Simulation summary

With PET-OMat-S (machine-learned potential), we obtain for RuGa2 [P4/mmm] an elastic Debye temperature of 368.1 K. Measurements on RuGa2 (orthorhombic TiSi2 type, Fddd) find a Debye temperature of 450 K (ceramic, from elastic constants, ultrasonic pulse echo).
With r2SCAN, we obtain for the (10-10) surface of Gd2Tl [P63/mmc] (ending in half a plane of Gd over GdTl) an outer atoms move out from slab middle (Gd) of -0.24 Å.
Calculations on La3Pt2 [R-3] with r2SCAN yield a resistivity times mean free path along worst axis of 28.5 ×10⁻¹⁶ Ω m².
Calculations on Pd3CuGa [Cmcm] with r2SCAN yield a nearest neighbours (Pd–Ga) of 2.55 Å and a nearest neighbours (Pd–Cu) of 2.56 Å.
Calculations on Sc4TiAl [Cmmm] with r2SCAN yield a volume of 21.8 Å³ per atom.
Calculations on BiAlS₃ [P2₁/c] with r²SCAN shifted to the HSE06 gap with spin–orbit coupling yield a refractive index at long wavelengths of 2.79, an electronic permittivity of 7.76, a refractive index at 589 nm of 3.17, a birefringence at long wavelengths of 0.280, a birefringence at 589 nm of 0.475 and an onset of direct absorption at 1 per μm of 2.50 eV.
Calculations on Mg₅FeCl₁₂ [C2/m] with r²SCAN+U+rVV10 yield an energy above hull of 1 meV/atom and a density of 2.53 g/cm³.
Calculations on CaAs [P-62m] with PBEsol yield a volume of 25.7 Å³ per atom. When it is measured, the volume is 26.39 Å³/atom (diffraction).